Simulation summary

Compound & Space group & Case & Method & Remark & Result & observed \\
\hline
Ag$_{2}$WS$_{4}$ (silver tetrathiotungstate) & #111 & - & r2SCAN+rVV10 & - & rms displacement along one axis at 298 K (Ag) 0.182 Å; rms displacement along one axis at 298 K (W) 0.114 Å; rms displacement along one axis at 298 K (S) 0.146 Å & - \\
α-eucryptite (LiAlSiO$_{4}$) & - & - & r2SCAN & - & electron mass (in the ab plane) 0.50 m_e; electron mass (along c) 0.51 m_e & - \\
Li$_{2}$EuSiO$_{4}$ & #121 & - & r2SCAN & - & mean electron mass 0.52 m_e & - \\
LaAl$_{2}$Ge$_{2}$ & #139 & - & r2SCAN & - & electrons per atom (filled shells, Ge 4s) 1.3; band centre from the Fermi level (filled shells, Ge 4s) -8.95 eV; electrons per atom (filled shells, Ge 4p) 2.9; band centre from the Fermi level (filled shells, Ge 4p) -3.77 eV & - \\
α-PdBi2 & C2/m & - & PBEsol+SOC & - & electron phonon coupling lambda 0.51; three lowest branches share of lambda 31 %; superconducting temperature 0.61 K; superconducting temperature anisotropic 0.62 K; superconducting temperature by McMillan's formula 0.69 K; superconducting temperature by Allen and Dynes formula 0.71 K & electron–phonon coupling constant = 0.54 (alpha, monoclinic centrosymmetric, single crystal, by McMillan's formula, heat capacity with McMillan analysis), superconducting temperature = 1.7 K (α) \\
α-divanadium pentoxide & - & - & r2SCAN+rVV10 & - & mean linear thermal expansion at 300 K 12.6 ppm/K; mean Gruneisen parameter at 300 K 0.72; thermal pressure at 300 K 1.7 MPa/K; zero point swelling 0.49 % of volume; volume at 300 K 12.49 Å³/atom; density at 300 K 3.45 g/cm³ & linear thermal expansion coefficient = 17.2 10⁻⁶/K (303 to 902 K, X-ray powder diffraction), volume = 12.80 Å³/atom (292 K, diffraction), density = 3.352 g/cm³ (295.8 K) \\
ZnMnWO$_{6}$ & #102 & - & r2SCAN+U and HSE06 & - & largest shear thickness coupling k2 1.6 %; largest clamped film e31f 0.66 C/m²; largest harvesting figure 1.8 GPa & - \\
α-PbO2-type tin(IV) oxide & #60 & 3d5/2 core orbital of tin & HSE06 & - & binding energy from the valence band top 480.77 eV & - \\
In$_{2}$AlN$_{3}$ & #36 & substitutional Fe impurity at the In site, in equilibrium with the competing phases the host would decompose into & r2SCAN with HSE06 band edges & - & formation energy with Fermi level in mid gap 0.72 eV & - \\
Ni$_{2}$Pt$_{3}$Ga$_{3}$ & #193 & - & r2SCAN & - & electrons per atom (filled shells, Ni 3d) 8.9; band centre from the Fermi level (filled shells, Ni 3d) -1.73 eV; electrons per atom (filled shells, Pt 5d) 9.0; band centre from the Fermi level (filled shells, Pt 5d) -3.43 eV; electrons per atom (filled shells, Ga 4s) 1.1; band centre from the Fermi level (filled shells, Ga 4s) -7.76 eV & - \\
Lu$_{3}$Rh$_{9}$Sn$_{3}$Si$_{2}$ & #189 & - & r2SCAN & - & shear modulus 82.3 GPa; Young's modulus 213 GPa; Poisson ratio 0.30; density 11 g/cm³; hydrostatic bulk modulus 174 GPa; universal anisotropy index 0.06 & - \\
Cs2CuF8 & C2/m & - & r2SCAN & - & electron mass (along b) 2.1 m_e; electron mass (along c) 3.1 m_e & - \\
BaBe(PO4)F & Cc & at 300 K & r2SCAN & - & lattice thermal conductivity 2.0 W/(m K); isotopically pure lattice thermal conductivity 2.0 W/(m K); lattice thermal conductivity in 100 nm grains 1.7 W/(m K); lattice thermal diffusivity 0.93 mm²/s; isochoric heat capacity 2.18 MJ/(m³ K); heat capacity weighted anharmonic linewidth percent of frequency 2.2 & - \\
σ-dinickel diphosphate & - & T/K = 300 & r2SCAN+U & - & frequency below which heat is carried (50%) 70 cm-1; frequency below which heat is carried (90%) 209 cm-1 & - \\
δ-Pd$_{2}$Al$_{3}$(11$\bar{2}$0) surface & #164 & 8.4 Å thick film & r2SCAN+D3(BJ) & - & work function 4.78 eV & - \\
CdIn$_{4}$Sb$_{4}$Se & #160 & - & SevenNet-l3i5 (machine-learned potential) & - & lowest optical phonon at the zone centre (negative if imaginary) 21.23 cm⁻¹ & - \\
RbLiCrO$_{4}$ & #173 & - & r2SCAN & - & electrons per atom (filled shells, Rb 4p) 6.0; band centre from the valence band top (filled shells, Rb 4p) -8.23 eV; electrons per atom (filled shells, Cr 3d) 3.9; band centre from the valence band top (filled shells, Cr 3d) -3.39 eV; electrons per atom (filled shells, O 2p) 4.8; band centre from the valence band top (filled shells, O 2p) -1.77 eV & - \\
Ag2CdZn3Ga2S8 & P1 & Cd vacancy & r2SCAN with HSE06 band edges & further charges may be stable & zero phonon line (electron capture at charge -1) 1.61 eV; relaxation energy (electron capture at charge -1) 0.26 eV; mean phonon energy (electron capture at charge -1) 32 meV; lower bound on the Huang Rhys factor (electron capture at charge -1) 8.0; classical barrier to nonradiative capture (electron capture at charge -1) 1.78 eV; emission peak if radiative (electron capture at charge -1) 1.35 eV & - \\
film of RhSi on Si(111), with interfacial N & - & - & r2SCAN & - & interface energy 0.69 J/m² & - \\
SrPt$_{2}$SnSb & #11 & - & r2SCAN & - & field gradient Vzz (Sb) 4.20 ×10²¹ V/m²; field gradient's asymmetry (Sb) 0.16; quadrupole coupling size (Sb) 55.1 MHz; highest NQR line (Sb) 16.4 MHz & - \\
a-LaAlO$_{3}$ & - & substitutional F impurity at the O site, arithmetic mean over sites, Fermi level at E$_{V}$, with respect to molecular F$_{2}$ and molecular O$_{2}$ & r2SCAN & the same calculation in HSE06 failed its lab check; a learned potential made the glass & formation energy (charge +1) -2.77 eV; formation energy (charge 0) 1.03 eV; formation energy (charge -1) 4.73 eV & - \\
SrNi$_{2}$Ge & #194 & - & r2SCAN & - & interband ε2 (0.5 eV) 3.6; interband ε2 (0.75 eV) 3.6; interband ε2 (1 eV) 5.3; interband ε2 (1.25 eV) 11; interband ε2 (1.5 eV) 14; interband ε2 (2 eV) 9.1 & - \\
Fe6Co2PtNi & P4mm & - & EAM (force field) & doubtful: it relaxed to a cell whose proportions differ from the given one's by over 8% & volume 11.6 Å³/atom & - \\
CsTlPuTe$_{3}$ & #11 & - & r2SCAN+rVV10 & - & net moment 0.74 μB/atom & - \\